Calculated properties

r2SCAN+rVV10 predicts that trigonal Pb2AgCs3Br9 (No. 164) has a total DOS at the Fermi energy calculated with SOC of 0.32 per eV per atom.
r2SCAN with HSE06 band edges gives the Sc self-interstitial in triclinic Nb3Sc11O24 (No. 1) (under the most favorable growth conditions for the defect) (remark: further charges may be stable) an E_f(q = +3, E_F = E_VBM) of -7.41 eV and an E_f(q = +2, E_F = E_VBM) of -3.73 eV.
r2SCAN gives CaGeO3 perovskite (No. 62) an average volume per atom of 10.4 Å3/atom. Measurements on it find a volume of 10.32 Å³/atom (diffraction).
r2SCAN predicts that tetragonal Cr2DySi2 (No. 139) has an average QTAIM atomic volume of Dy of 16.4 Å³, an average QTAIM atomic volume of Cr of 13.4 Å³ and an average QTAIM atomic volume of Si of 20.6 Å³.
r2SCAN+rVV10 predicts that orthorhombic Sn3In8Sr3 (No. 71) has a G of 15 GPa and a Young's modulus of 41 GPa.
r2SCAN gives TaMo5 (Cmmm) a formation enthalpy of -0.09 eV/atom.
PBEsol gives monoclinic Pd4Ba3As4 (No. 12) a bulk resistivity at room temperature of 116.9 μΩ cm.
r2SCAN+rVV10 gives monoclinic PtBa4SeBr2 (No. 10) a Fermi-level DOS projected onto Ba 5d orbitals (per eV per Ba atom) of 0.59, a Fermi-level DOS projected onto Pt 5d orbitals (per eV per Pt atom) of 0.052, a Fermi-level DOS projected onto Se 4p orbitals (per eV per Se atom) of 0.041 and a Fermi-level DOS projected onto Br 4p orbitals (per eV per Br atom) of 0.034.
PBEsol predicts that trigonal YLa3O6 (No. 156) has an average volume per atom of 15.3 Å3/atom.
r2SCAN predicts that Pd5Au2 (C2/c) has a number of 4d electrons per palladium atom in filled states of 9.3, a normalized first moment of the occupied Pd 4d projected density of states about E_F of -2.22 eV, a number of 5d electrons per gold atom in filled states of 9.7 and a normalized first moment of the occupied Au 5d projected density of states about E_F of -3.92 eV.
HSE06 gives the Si interstitial in cubic Sc2O3 (No. 206) (remark: further charges may be stable) a (4+/2+) charge transition level above the VBM of 3.72 eV, a (4+/2+) charge transition level below the CBM of 1.99 eV, a (2+/0) charge transition level above the VBM of 4.57 eV, a (2+/0) charge transition level below the CBM of 1.15 eV, a (0/2-) charge transition level above the VBM of 5.08 eV and a (0/2-) charge transition level below the CBM of 0.63 eV.
r2SCAN+rVV10 predicts that monoclinic Ba6PN2F3 (No. 12) has a formation enthalpy of -2.08 eV/atom.
r2SCAN predicts that orthorhombic Pd2RhSc5 (No. 55) has a ρλ along the worst axis of 36.1 ×10⁻¹⁶ Ω m².
HSE06 predicts that trigonal Mg2CdO3 (No. 156) has an average volume per atom of 13.3 Å3/atom.
HSE06 predicts that tetragonal InBa2O3Cl (No. 129) has a calculated direct gap E_g^dir of 4.19 eV.
r2SCAN predicts that tetragonal RuAgCaF6 (No. 102) has a magnetization of 0.086 T.